First-principles data

NdIrAl4Si2 [P4/mmm] | PBE (remark: 4f moments left out) | net spin moment 0.00 Bohr magnetons per atom
PdAg$_2$Br$_6$ [R-3] | r2SCAN+rVV10 | ΔE$_f$ -0.38 eV per atom
In3AlN4 [R3m] | WC | ΔE$_f$ -0.44 eV per atom
AlScO$_3$ [P6$_3$/mmc] | r2SCAN | ΔE$_f$ -3.56 eV per atom
In2Al2P3As [R3m], neutral In vacancy (next to 4 P), 32-atom cell, from the pure elements | SevenNet-l3i5 (machine-learned potential) | formation energy E$_f$ 3.07 eV
Ta3GaB4 [Pmmm] | r2SCAN | calculated VBM–CBM gap 0.00 eV
Be$_5$K$_2$H$_{12}$ [Cm] | r2SCAN | net spin moment 0.00 Bohr magnetons per atom
LiAlO2 [R-3m] | r2SCAN | mass density 3.38 g/cm^3 | energy relative to competing phases 42 meV per atom | E$_{coh}$ 5.64 eV per atom [experiment: LiAlO2 (phase not stated): density 2.554 g/cm³]
PaGe$_3$ [Pm-3m] | r2SCAN | average volume per atom 19.2 Å3/atom
NaOCN [P6$_3$mc] | r2SCAN | ΔE$_f$ -1.04 eV per atom
ordered Si$_{0.5}$Ge$_{0.25}$Sn$_{0.25}$ [P3m1], (0001)-plane biaxial strain: +1.5% | GFN1-xTB (tight binding) | lowest zone-center optical phonon frequency (negative if imaginary) 39.29 1/cm
Mo$_2$CAl [P-6m2] | r2SCAN | electrical resistivity at 300 K 28.9 micro-ohm cm
SnGa$_2$BaSe$_6$ [P1] | HSE06 | calculated direct gap E$_g$^dir 2.53 eV [experiment: SnGa2BaSe6 (trigonal, R3): band gap 1.95 eV]
ordered Ga$_{0.5}$Al$_{1.5}$O$_3$ [Cm], N$_{\mathrm{O}}$ (site 1 of 6), sublattice concentration 1/18 | PBE0@PBE (remark: doubtful) | calculated widest gap in the density of states around E$_F$ 3.910 eV [experiment: Ga0.5Al1.5O3 (alloy, R-3c): band gap 7.88 eV (film, XPS energy-loss onset)]
ScS [P6$_3$/mmc] | PBEsol | electronic DOS in a window of about ±0.2 eV centered on the Fermi energy 0.612 states/eV per atom | Fermi velocity averaged over the Fermi surface 3.740 10⁵ m/s | modulus of rigidity (Hill average) 68.26 GPa | Young's modulus (Voigt–Reuss–Hill average) 169.4 GPa | c$_{11}$ 171.6 GPa | c$_{12}$ 54.81 GPa
Ga$_2$Al$_2$As$_3$Bi [Pm], +1% uniaxial strain parallel to [100] | RPBE | average volume per atom 27.2 Å3/atom
CdI$_2$O$_6$ [C2/c], gap: HSE06, wavelength: 589, thickness: 500 | r2SCAN+rVV10 with independent particles and HSE06's gap, at 589 nm | refractive index n at 589 nm (below the direct band gap) 2.19 | Δn at 589 nm (for hν < direct E$_g$) 0.240
YCa$_2$As$_2$ [P-3m1] | PBE | average volume per atom 31.5 Å3/atom
Al$_8$CdAg [P3m1] | anisotropic Eliashberg theory in r2SCAN | anisotropic Eliashberg T$_c$ (r2SCAN) 0.5 K
Rh$_2$IrTa [P4/mmm] | PBEsol | bulk elastic modulus 315 GPa
AuCs$_2$O$_2$I [P2$_1$/m] | HSE06 | calculated direct gap E$_g$^dir 3.77 eV
hcp Mg [P6$_3$/mmc], (0001)-plane biaxial strain: +1.5% | PBE+D3 | lowest zone-center optical phonon frequency (negative if imaginary) 126.3 1/cm
La$_2$OC$_2$N$_4$ [Pm] | r2SCAN+rVV10 | average volume per atom 14.5 Å3/atom
antifluorite Rh$_2$As | r2SCAN | r2SCAN resistivity of a square wire of width 8 nm at 300 K 17.9 micro-ohm cm
TlSnI3 (thallium tin triiodide) [R3c, #161] | r2SCAN | mass density 5.12 g/cm^3 | energy relative to competing phases 28 meV per atom | E$_{coh}$ 2.42 eV per atom
Ga$_2$Ir$_3$Fe$_3$ [P4/nmm] | r2SCAN | maximum local magnetic moment 3.41 μB | magnetic polarization J 1.09 T | modulus of the electron spin polarization P(E$_F$) 10 % | energy of the lowest non-ferromagnetic order relative to the ferromagnetic state 31 meV per magnetic atom
MoAgIrRu [P3m1] | PBEsol | Debye temperature (elastic) 353.6 K
K2PtS2 [Immm] | r2SCAN (remark: without LO-TO splitting) | highest-frequency Γ mode without LO–TO splitting 351 1/cm
Ca$_4$PNCl$_2$ [R-3m] | HSE06 | calculated direct gap E$_g$^dir 2.11 eV
fluorite CdF2 [Fm-3m], on the lattice of HgF2 | optB88-vdW | bulk elastic modulus 71 GPa [experiment: unstrained CdF2 (Fm-3m): bulk modulus 105.4 GPa (adiabatic)]
Ru$_3$V$_4$Ge [Im-3m] | r2SCAN | mass density 8.77 g/cm^3 | E$_{coh}$ 5.40 eV per atom | D(E$_F$) 0.83 per eV per atom
alpha-Ti [P6$_3$/mmc] | SevenNet-l3i5 (machine-learned potential) (remark: without LO-TO splitting) | highest-frequency Γ mode without LO–TO splitting 111 1/cm